First-principles data

With GGA-PBEsol, we obtain for CoNi5 (Cmmm) a mean atomic volume of 10.4 A^3/atom.
Calculations on InSbS$_2$ (R3m, No. 160) (biaxial ε$_∥$ = +0.75%, (0001) plane) with r2SCAN+rVV10 yield a mean atomic volume of 25.8 A^3/atom.
With r²SCAN, we obtain for lithium aluminum germanide (LiAlGe) (F$\bar{4}$3m, No. 216) a mean atomic volume of 17.7 A^3/atom. As measured, it has a volume of 17.81 Å³/atom (293 K, diffraction).
With r²SCAN, we obtain for BaYBO4 (P21/m) a mean atomic volume of 12.8 A^3/atom.